| compound | symmetry | method | remark | result | measured |
|---|---|---|---|---|---|
| Li₄Ni₃Fe₄O₁₁ | No. 12 | r²SCAN+U | - | maximum magnetic moment on an individual atom 3.94 μ_B; μ0M 0.00 T; lowest energy among non-FM spin configurations, referenced to FM -135 meV per magnetic atom | - |
| La₂NiMnO₆ (lanthanum nickel manganite) | No. 87 | r²SCAN+U | - | maximum magnetic moment on an individual atom 2.73 μ_B; μ0M 0.50 T; lowest energy among non-FM spin configurations, referenced to FM 29 meV per magnetic atom | La2NiMnO6 (cation-ordered double perovskite, P21/c): saturation moment per atom = 0.45 μB (powder, 5 K, magnetometry); La2NiMnO6 (double perovskite): ordered moment = 3 μB (ceramic, for Mn, neutron diffraction) |
| Sr₂CoMnO₅ | No. 123 | DFT (r2SCAN) | the magnetic order is undecided | maximum magnetic moment on an individual atom 3.05 μ_B; μ0M 0.10 T; unsigned degree of spin polarisation at EF 54 %; lowest energy among non-FM spin configurations, referenced to FM -22 meV per magnetic atom | - |
| Sc₃CoC₄ | No. 71 | DFT (r2SCAN) | - | maximum magnetic moment on an individual atom 0.57 μ_B; μ0M 0.00 T; unsigned degree of spin polarisation at EF 0.0 %; lowest energy among non-FM spin configurations, referenced to FM -6 meV per magnetic atom | - |
| MnPO4·H2O | C2/c | DFT (r2SCAN) | - | maximum magnetic moment on an individual atom 3.26 μ_B; μ0M 0.00 T; lowest energy among non-FM spin configurations, referenced to FM -13 meV per magnetic atom | - |
| NaV₂O₅ | No. 12 | DFT (r2SCAN) | - | maximum magnetic moment on an individual atom 0.36 μ_B; μ0M 0.00 T; lowest energy among non-FM spin configurations, referenced to FM -9 meV per magnetic atom | - |
| K₅Ag₃F₁₂ | No. 148 | DFT (r2SCAN) | - | maximum magnetic moment on an individual atom 0.79 μ_B; μ0M 0.00 T; lowest energy among non-FM spin configurations, referenced to FM -71 meV per magnetic atom | - |
| Mn₄Co₁₅Ga₄Al₁₄ | No. 166 | DFT (r2SCAN) | the magnetic order is undecided | maximum magnetic moment on an individual atom 3.38 μ_B; μ0M 0.28 T; unsigned degree of spin polarisation at EF 0.0 %; lowest energy among non-FM spin configurations, referenced to FM 2 meV per magnetic atom | - |
| VRh₂B₂ | No. 144 | DFT (r2SCAN) | the magnetic order is undecided | maximum magnetic moment on an individual atom 0.63 μ_B; μ0M 0.00 T; unsigned degree of spin polarisation at EF 0.0 %; lowest energy among non-FM spin configurations, referenced to FM -4 meV per magnetic atom | - |
| Ba2Mn2CP2 | C2/m | DFT (r2SCAN) | - | maximum magnetic moment on an individual atom 3.66 μ_B; μ0M 0.00 T; unsigned degree of spin polarisation at EF 0.0 %; lowest energy among non-FM spin configurations, referenced to FM -434 meV per magnetic atom | - |
| Cs₂FeInF₆ | No. 225 | DFT (r2SCAN) | - | maximum magnetic moment on an individual atom 4.00 μ_B; μ0M 0.00 T; lowest energy among non-FM spin configurations, referenced to FM -10 meV per magnetic atom | - |
| Ba₂BiNpO₆ | No. 12 | DFT (r2SCAN) | - | maximum magnetic moment on an individual atom 1.85 μ_B; μ0M 0.00 T; lowest energy among non-FM spin configurations, referenced to FM -5 meV per magnetic atom | - |